compound & symmetry & case & functional & remark & result & measured \\
\hline
La2FeIr3P4 & P-4m2 & - & DFT (r2SCAN) & - & absolute local spin moment on Fe including SOC 2.68 μ_B & - \\
wurtzite AlN & P63mc & Ge on Al's site next to a vacancy of Al & DFT (r2SCAN) & - & (2+/+) thermodynamic transition level above the valence band edge -0.34 eV; (+/0) thermodynamic transition level above the valence band edge 0.81 eV; acceptor ionization energy (0/-) 1.52 eV; (-/2-) thermodynamic transition level above the valence band edge 1.95 eV & - \\
RbMgVO4 & F-43m & - & DFT (r2SCAN) & - & volume 20.6 Å³/atom & - \\
Cs2RbSeF & P4/mmm & - & r2SCAN+rVV10 & - & hole effective mass in the ab plane 2.0 m_0; c-axis hole effective mass 0.64 m_0 & - \\
Ag$_{2}$MgF$_{8}$ & #14 & - & DFT (r2SCAN) & - & calculated VBM–CBM gap 1.59 eV & - \\
C$_{17}$H$_{11}$Cl$_{3}$N$_{2}$O$_{3}$ & #2 & - & r2SCAN+rVV10 & - & volume 10.9 Å³/atom & - \\
BaCd$_{2}$Pb$_{3}$S$_{6}$ & #12 & - & MS0 & - & calculated VBM–CBM gap 1.42 eV & - \\
C16H17ClO & P-1 & - & r2SCAN+rVV10 & - & average Bader volume per C atom 9.1 Å³; average Bader volume per H atom 6.3 Å³; average Bader volume per O atom 19.4 Å³; average Bader volume per Cl atom 29.9 Å³ & - \\
Mn$_{3}$SbTe$_{3}$ (0001) surface & #176 & outermost layer Mn$_{3}$SbTe$_{3}$, subsurface Mn$_{3}$SbTe$_{3}$ & r2SCAN+rVV10 & - & Mn surface-atom displacement along the outward normal, referenced to the slab center -0.32 Å; Sb surface-atom displacement along the outward normal, referenced to the slab center -0.03 Å; Te surface-atom displacement along the outward normal, referenced to the slab center 0.40 Å & - \\
CsAlCl4 & Pnma & (100) surface, 5.8 Å film & DFT (PBEsol) & - & calculated min. direct gap 5.598 eV & - \\
PaS$_{2}$Cl & #63 & - & r2SCAN+rVV10 & - & volume 22.9 Å³/atom & - \\
CuZn$_{5}$ & #38 & - & DFT (r2SCAN) & - & optical reflectivity R at 450 nm 75 %; optical reflectivity R at 550 nm 69 %; optical reflectivity R at 633 nm 67 %; optical reflectivity R at 650 nm 66 % & - \\
HgTe & #154 & holes & HSE06 with spin–orbit coupling & - & Seebeck coefficient at 300 K and a carrier concentration of 1e+18 cm⁻³ 546 uV/K; Seebeck coefficient at 300 K and a carrier concentration of 1e+19 cm⁻³ 348 uV/K; Seebeck coefficient at 300 K and a carrier concentration of 1e+20 cm⁻³ 157 uV/K; Seebeck coefficient at 300 K and a carrier concentration of 1e+21 cm⁻³ 42 uV/K & - \\
InAl$_{3}$Sb$_{4}$ & #69 & - & DFT (r2SCAN) & - & DOS within ~0.2 eV of E$_{F}$ 0.551 states/eV per atom & - \\
spinel ZnFe$_{2}$O$_{4}$ & - & - & revPBE & - & aggregate shear modulus 57.5 GPa; polycrystalline Young's modulus E 152 GPa; isotropic Poisson ratio ν 0.326; C$_{11}$ 198 GPa; C$_{12}$ 120 GPa; C$_{13}$ 120 GPa & shear modulus = 62.5 GPa (single crystal, Hill average of ultrasonic elastic constants of Watanabe et al.), C11 = 250.5 GPa (ultrasonic phase comparison), C12 = 140.8 GPa (single crystal, ultrasonic) \\
Y$_{4}$RhSe$_{3}$ & #65 & - & DFT (r2SCAN) & - & B$_{0}$ 72 GPa & - \\
Cu(001) deposited on rutile-structured TiO$_{2}$(100) & - & - & r2SCAN+rVV10 & this method failed a lab check: a work of adhesion's change between two substrates & Young's contact angle 123 ° & - \\
Ba$_{3}$V$_{4}$O$_{13}$ & #15 & - & DFT (r2SCAN) & - & energy above the ground-state hull 2 meV per atom; cohesive energy (E$_{coh}$) 6.04 eV atom⁻¹; calculated density 4.05 g/cc & - \\
L12 Ni$_{3}$In & - & Sc$_\text{Ni}$ center, 1/24 substitution & DFT (r2SCAN) & - & lattice parameter a 3.728 Å; mean distance between the dopant and its 12 nearest neighbours 2.702 Å; lattice volume change on a per-atom basis 2.359 % & - \\
CaHgPb (0001) surface & #194 & outermost layer a half-occupied layer of Ca, subsurface HgPb & DFT (r2SCAN) & - & Ca surface-atom displacement along the outward normal, referenced to the slab center -0.49 Å & - \\
C40 TaGe$_{2}$ & - & - & DFT (r2SCAN) & - & B$_{0}$ 163 GPa & - \\
AuSn4Sb2 & C2/m & - & r2SCAN+rVV10 & - & ε$_{2}$^inter(3 eV) 17; ε$_{2}$^inter(5 eV) 5.3 & - \\
C6H8ClCuN2 & C2/c & (20-1) surface, ending in half a plane of H over NH, C, C, C, H, CuC, 2 H, HCl, CH, C, N, N, C, CH, HCl, 2 H, CuC, H, C, C, C, NH, 4 H and NH, from the bulk band edges & r2SCAN+rVV10 & - & CBM depth below vacuum 3.62 eV & - \\
Sc$_{3}$BO$_{6}$ & #36 & - & DFT (r2SCAN) & - & mean Sc on-site force constant 260 N/m; mean B on-site force constant 414 N/m; mean O on-site force constant 253 N/m & - \\